First-principles data

Measurements on NaBr (Fm-3m) find a shear modulus of 11.6 GPa, a Young's modulus of 28 GPa (cubic, 293 K, polycrystalline average calculated from single-crystal elastic data), a Poisson's ratio of 0.264 (NaCl structure, polycrystal, 298 K, Voigt-Reuss-Hill average of single-crystal constants, from single-crystal elastic constants), a C11 of 38.7 GPa (rock-salt, single crystal, 293 K) and a C12 of 9.7 GPa (rock-salt, single crystal, 293 K).
Q: What does rev-vdW-DF2 give for rock-salt sodium bromide [Fm-3m]?
A: The G (polycrystalline average) is 13.0 GPa, the orientation-averaged Young's modulus is 32.6 GPa, the ν (polycrystalline) is 0.250, the c11 is 47.1 GPa, the c12 is 9.0 GPa and the c13 is 9.0 GPa.